DFT results

| Crystal | Symmetry | Case | Theory | Remark | Result | observed |
|---|---|---|---|---|---|---|
| rhombohedral LiOsCl6 | R-3 | - | PBEsol | doubtful: two programs disagree under PBEsol | maximum spin magnetic moment on a single atom 1.425 Bohr magnetons | - |
| Sr2PdCu4Ga3 | P-4m2 | - | r2SCAN | - | abs. cross section per particle volume (small sphere in water, 400–700 nm) 28 μm²/μm³; abs. cross section per particle volume (small sphere in water, 700–1350 nm) 4.3 μm²/μm³ | - |
| La5Au3 | P63/mcm | - | r2SCAN | - | width of the hyperbolic frequency range 0.00 eV; absorptive part ε2 of the interband dielectric function averaged from 800 to 2500 nm 48 | - |
| melt-quenched amorphous Ta0.2857O0.7143 | - | substitutional P on the Ta site (PTa) | HSE06 | this method failed its lab check; a learned potential made the glass | σ of ε(0/-2) − E_VBM over sites 0.22 eV | - |
| orthorhombic Ta5V(010) slab | Cmmm | - | r2SCAN | - | vacuum work function 4.84 eV | - |
| tetragonal Ti2Ag | I4/mmm | - | PBE | - | ΔHf -0.07 eV per atom | formation enthalpy -6.901 kJ/mol (powder, direct synthesis calorimetry) |
| monoclinic Na2MgZrSeS3 | Pm | - | HSE06 | - | theoretical smallest valence-to-conduction band gap at the same k-point 1.737 eV; hole effective mass mh* harmonically averaged over directions 0.613 m₀ | - |
| AuAlBr3Cl | P1 | - | r2SCAN+rVV10 | - | ΔHf -0.93 eV per atom | - |
| NiPd7B4 | Cm | -1.6% uniaxial strain along [001] | PET-MAD-S 1.6 (machine-learned potential) | - | volume per atom 12.3 Å³ per atom | - |
| monoclinic La2Ru2In | C2/c | - | r2SCAN | - | (ρλ)_max (worst transport axis) 63.5 ×10⁻¹⁶ Ω m² | - |
| orthorhombic SrCu2S2(210) slab | Pnma | Cu-terminated, with Cu and Sr beneath, from the bulk band edges | r2SCAN | - | E_vac − E_VBM 3.96 eV | - |
| Zr2Ir3In2 | R3m | - | r2SCAN | - | shear modulus μ 58 GPa; Young's modulus 157 GPa | - |
| orthorhombic Na2LiAlP2 | Cmce | - | r2SCAN | - | electric field gradient Vzz at Li -0.014 ×10²¹ V/m²; η of the EFG at Li 0.69; modulus of the lithium nuclear quadrupole coupling e²Qq/h 0.013 MHz; highest Li NQR frequency 0.007 MHz; electric field gradient Vzz at Al 0.19 ×10²¹ V/m²; η of the EFG at Al 0.36 | - |
| monoclinic strontium gallate (SrGa2O4) | P2_1/c | - | HSE06 | - | optical dielectric constant 3.08; n 1.75; optical anisotropy Δn 0.037; electronic zero-frequency reflectivity R(0) 0.075; electronic polarizability volume 9.65 Å³ per formula unit | - |
| orthorhombic CsNa2BO3 | Pmmn | conduction-band electrons | r2SCAN + spin-orbit coupling | - | thermoelectric power at 900 K and a carrier density of 1e+18 cm⁻³ -530 μV/K; thermoelectric power at 900 K and a carrier density of 1e+19 cm⁻³ -334 μV/K; thermoelectric power at 900 K and a carrier density of 1e+20 cm⁻³ -153 μV/K | - |
| hexagonal Ca5Si7 | P-62m | - | vdW-DF-cx | - | magnetization M 0.00 Bohr magnetons per atom | - |
| triclinic Rb3Ag2HP4O14 | P-1 | - | r2SCAN | - | P 3p electron count per atom (filled states) 1.1; centroid of the occupied P 3p PDOS (E_VBM = 0) -5.66 eV; O 2p electron count per atom (filled states) 5.0; centroid of the occupied O 2p PDOS (E_VBM = 0) -3.34 eV | - |
| monoclinic ordered SnPbSTe0.5Se0.5 | Pm | +2.4% [100] uniaxial strain | rVV10 | - | lowest zone-centre optic mode frequency (negative when imaginary) 22.81 cm^-1 | - |
| Rb2Au2Sn | C2/c | - | r2SCAN | - | volume per atom 31.9 Å³ per atom | - |
| zinc aluminate spinel | - | substitutional Ag on the Al site (AgAl), 6.25% Ag substitution | DSH | doubtful | theoretical maximum gap around the Fermi energy 4.625 eV | - |
| orthorhombic europium manganite (EuMnO3) | Pnma | - | r2SCAN | - | ΔHf -2.75 eV per atom | - |
| orthorhombic Ba3Al2F12 | Pnnm | - | r2SCAN | - | mean Bader basin volume V_Bader of Ba 23.1 Å3; mean Bader basin volume V_Bader of Al 3.0 Å3; mean Bader basin volume V_Bader of F 13.6 Å3 | - |
| amorphous LaAlO3 | - | Ti on La's site | HSE06 | this method failed its lab check; a learned potential made the glass | σ of ε(+1/0) − E_VBM over sites 0.10 eV; σ of ε(0/-1) − E_VBM over sites 0.10 eV | - |
| AlBN2 | P3m1 | - | PBEsol | - | relative permittivity εr (electronic contribution, averaged over directions) 4.936; long-wavelength index of refraction (isotropic average) 2.222; refractive index difference ne − no 0.003 | - |
| orthorhombic GdYRu2Pd2 | Pmma | superlattice period 2 + 2 | PET-OMat-S (machine-learned potential) | - | volume per atom 18.5 Å³ per atom | - |
| orthorhombic germanium(IV) selenide (GeSe2) | Fdd2 | (010)-oriented surface, Ge-terminated, with Se beneath, from the bulk band edges | r2SCAN+rVV10 | - | CBM depth below vacuum 3.99 eV | - |
| scheelite-type YVO4 | I41/a | (101) surface, ending in Y over O | r2SCAN | - | displacement of surface yttrium atoms away from the middle of the slab -0.35 Å | - |
| tetragonal AgCuInGaTe4 | I-4 | - | r2SCAN+rVV10 and r2SCAN | - | electron Fröhlich coupling constant 0.098; electron polaron binding energy 2.1 meV; polaron effective mass m*p (electron) 0.066 m₀; dimensionless Fröhlich hole–phonon coupling constant 0.201; hole polaron binding energy 4.4 meV; effective LO phonon energy ħω_LO 22 meV | - |
| orthorhombic AlB4P5 | Imm2 | - | PBEsol | doubtful: the gap is so narrow that the bands may be inverted | hole effective mass mh* harmonically averaged over directions 0.340 m₀ | - |
| orthorhombic CsBa20O20 | Fmmm | - | r2SCAN+rVV10 | - | Wulff-averaged surface energy 0.16 J m-2; surface area fraction of the dominant form on the equilibrium crystal shape 74 %; flatness of the Wulff construction 5.82; crystal elongation from the Wulff construction 1; particle sphericity from the Wulff construction 0.56; formation energy of a 5-nanometer particle -2.606 eV per atom | - |
| triclinic C14H34CuN4O18S2 | P-1 | - | HSE06 | - | theoretical bandgap energy 3.80 eV | - |
| monoclinic ordered CuAlSe0.5S1.5 | C2 | - | GW (G0W0@r2SCAN) | - | QP weight at the VBM 0.72; spectral weight of the quasiparticle peak at the CBM 0.80 | - |